DFT results

Sr2FeN2 (I4/mmm) by DFT-PBE -> D_calc 4.61 g/cm3, decomposition energy ΔEd (compound minus competing phases) 125 meV per atom, crystal binding energy relative to isolated atoms 4.23 eV atom⁻¹, electronic DOS g(EF) 0.68 per eV per atom
CaCu2F8 (I422) by DFT-r2SCAN -> E_form -2.3 eV atom⁻¹
α-WP₂ by DFT-r2SCAN -> D_calc 9.25 g/cm3, crystal binding energy relative to isolated atoms 5.30 eV atom⁻¹, electronic DOS g(EF) 0.25 per eV per atom; vs lab value: density = 9.3 g/cm³ (α)
ZrCuSiAs-type LaZnAsO (P4/nmm) by r2SCAN with independent particles and r2SCAN's gap, where absorption reaches 1 per μm -> optical absorption edge taken at α = 1 μm⁻¹ 2.11 eV
K₂Te (Fm3̄m), -1% uniaxial deformation along [001] by DFT-PBEsol -> theoretical band gap 2.2 eV
hcp Y (P6₃/mmc), biaxial ε∥ = +0.75%, (112̄0) plane by DFT-PBE -> theoretical band gap 0.0 eV; vs lab value: unstrained Y (α, P63/mmc): band gap = 0 eV (a metal, no gap)
KTi3Cl6 (P-31m) by r2SCANh -> total magnetic moment per atom 0.0 Bohr magnetons per atom
NaTiS₂ (R3̄m) by DFT (LDA) -> lowest ω_opt(Γ) (< 0 if imaginary) 159.6 cm⁻¹
CrB-type ThRh by DFT-r2SCAN -> D_calc 11.99 g/cm3, crystal binding energy relative to isolated atoms 6.69 eV atom⁻¹, electronic DOS g(EF) 0.58 per eV per atom
Ra₃BiMn₃N₃ (Fmmm) by DFT-r2SCAN -> site magnetic moment (max.) 3.55 Bohr magnetons, saturation magnetic polarisation Js 0.00 T, ferromagnetic stabilization energy relative to the lowest competing magnetic order -666 meV per magnetic atom
Ruddlesden–Popper Sr3Ti2O7 (I4/mmm) by DFT-r2SCAN -> D_calc 5.04 g/cm3, decomposition energy ΔEd (compound minus competing phases) -2 meV per atom, crystal binding energy relative to isolated atoms 6.28 eV atom⁻¹
Pt₂Al₃ (P3̄m1) by MACE-MPA-0 (machine-learned potential) -> mean atomic volume 16 Å3/atom
NbNTe (P4/nmm), compare: mixture by PBEsol against the same mixture -> PBEsol energy relative to the mixture of competing phases 230 meV per atom
AgSbS₂ (R3) by DFT-HSE06 -> theoretical band gap 1.7 eV; vs lab value: AgSbS2 (phase not stated): band gap = 1.73 eV
ordered Sn₀.₅GeSi₁.₅N₄ (Pm) by HSE06@PBE -> theoretical band gap 4.0 eV
Sr₂SiO₄ (Fddd), without spin polarization by DFT-r2SCAN -> shear modulus μ 30 GPa, Young's modulus E 82 GPa
WAlC₂ (P3m1) by DFT-PBEsol -> theoretical band gap 0.0 eV
Ta₂BBr₂ (P3̄m1) by r2SCAN+rVV10 -> D_calc 9.41 g/cm3, decomposition energy ΔEd (compound minus competing phases) 57 meV per atom, crystal binding energy relative to isolated atoms 6.08 eV atom⁻¹, electronic DOS g(EF) 0.19 per eV per atom
K3LuBr6 (P21/c) by r2SCAN+rVV10 -> D_calc 3.78 g/cm3, decomposition energy ΔEd (compound minus competing phases) 6 meV per atom, crystal binding energy relative to isolated atoms 3.67 eV atom⁻¹
Mn₂VBr₆ (Pnnm) by r2SCAN+U+rVV10 -> site magnetic moment (max.) 4.54 Bohr magnetons, saturation magnetic polarisation Js 0.00 T, ferromagnetic stabilization energy relative to the lowest competing magnetic order -14 meV per magnetic atom
MgTi₂H₆ (Immm) by DFT-r2SCAN -> theoretical band gap 0.0 eV
RhAsO4 (Cmcm) by DFT-HSE06 -> theoretical direct gap Eg^dir 2.08 eV
cristobalite-type BAsO₄ (I4̄) by DFT-r2SCAN -> E_form -1.8 eV atom⁻¹
BiSbI₄Cl₂ (Cm) by DFT-HSE06 -> theoretical direct gap Eg^dir 2.67 eV
BiICl₂ (P2₁/m) by vdW-DF3-opt2 -> mean atomic volume 29 Å3/atom
PtS₂ (P3̄m1), nanosheet, 2 monolayers by PBE+D3(BJ) -> energy of cleavage 0.6 J m⁻²
Sr2YH7 (Immm) by rev-vdW-DF2 -> mean atomic volume 13 Å3/atom
LiScPd₃ (Cmmm) by DFT-r2SCAN -> mean atomic volume 15 Å3/atom
rutile GeO₂, biaxial ε∥ = +1.5%, (100) plane by rigid-ion Morse (force field) -> mean atomic volume 10 Å3/atom; vs lab value: unstrained GeO2 (P42/mnm): volume = 9.21 Å³/atom (diffraction)
SrMg₂Hf₃N₆ (P3̄m1) by DFT-r2SCAN -> D_calc 8.58 g/cm3, decomposition energy ΔEd (compound minus competing phases) 34 meV per atom, crystal binding energy relative to isolated atoms 6.04 eV atom⁻¹
YAuTe₂ (Pmn2₁) by r2SCAN+rVV10 -> total magnetic moment per atom 0.0 Bohr magnetons per atom
pyrite-type PtAs₂ by DFT-r2SCAN -> theoretical direct gap Eg^dir 1.12 eV